Simulation summary

compound; symmetry; case; method; result; experimental value
hexagonal ZrFe6Sn6; P6/mmm, hexagonal; -; DFT (r2SCAN); "Zr 4d orbital occupancy per atom 3.4; DOS-weighted average of E − E_F over occupied Zr 4d states -1.97 eV; Fe 3d orbital occupancy per atom 6.8; DOS-weighted average of E − E_F over occupied Fe 3d states -2.79 eV; Sn 5s orbital occupancy per atom 1.4; DOS-weighted average of E − E_F over occupied Sn 5s states -7.97 eV"; -
rhombohedral CuAlP2S6; R3, rhombohedral; -; r²SCAN+rVV10; "electron effective mass for density of states calculations 0.48 mₑ; effective density of states for electrons at T = 300 K 8.4e+18 cm⁻³; CB1–CB2 separation 0.98 eV; hole effective mass 1.3 mₑ; hole density-of-states effective mass 5.3 mₑ; N_V (300 K) 3e+20 cm⁻³"; -
hexagonal RbCoO2; P6_3/mmc, hexagonal; -; AM05; bulk modulus K 138 GPa; -
2H-MoS2; P63/mmc; interstitial C; r²SCAN+rVV10 with HSE06 band edges; "(0/-) thermodynamic transition level above the valence band edge 0.68 eV; (0/-) thermodynamic transition level below the conduction band edge 0.79 eV; (-/2-) thermodynamic transition level above the valence band edge 1.10 eV; (-/2-) thermodynamic transition level below the conduction band edge 0.38 eV"; -
Hf2GeAs3; P-4m2; -; hybrid DFT (HSE06); atomic volume 18.5 A^3/atom; -
IrPtSn2; Pmma; -; DFT (r2SCAN); "elastic constant C11 307 GPa; elastic constant C12 109 GPa; elastic constant C13 110 GPa; elastic constant C22 202 GPa; elastic constant C23 141 GPa; elastic constant C33 200 GPa"; -
rhombohedral Cs2LiCu3F12; R-3m, rhombohedral; -; r²SCAN+U; bulk modulus K 53 GPa; -
β-Li3Sb; -; -; r²SCAN+rVV10; atomic volume 17.4 A^3/atom; volume = 17.64 Å³/atom (diffraction)
triclinic Cr8O21; P-1, triclinic; -; DFT (r2SCAN); "G 17 GPa; E-modulus 44 GPa"; -
trigonal Ti2SnPtS8; P3m1, trigonal; -1.6% (0001) biaxial strain; r²SCAN+rVV10; "unit-cell edge length a 3.460 Å; c lattice constant 23.04 Å; calculated density 4.630 g/cm³; mean nearest-neighbour distance 2.439 Å; shortest Pt–neighbor distance in the first coordination shell 2.372 Å; largest Pt–ligand distance in the first coordination shell 2.374 Å"; -
orthorhombic Ir2GaGe; Pmn2_1, orthorhombic; -; r²SCAN+rVV10; "G 55 GPa; E-modulus 149 GPa"; -
orthorhombic MgSiN2; Pna21; N vacancy, site 4a at 0.11 0.16 0.42, in the growth that favours it most; r²SCAN with HSE06 band edges; E_form at the VBM (q = -3) 18.98 eV; -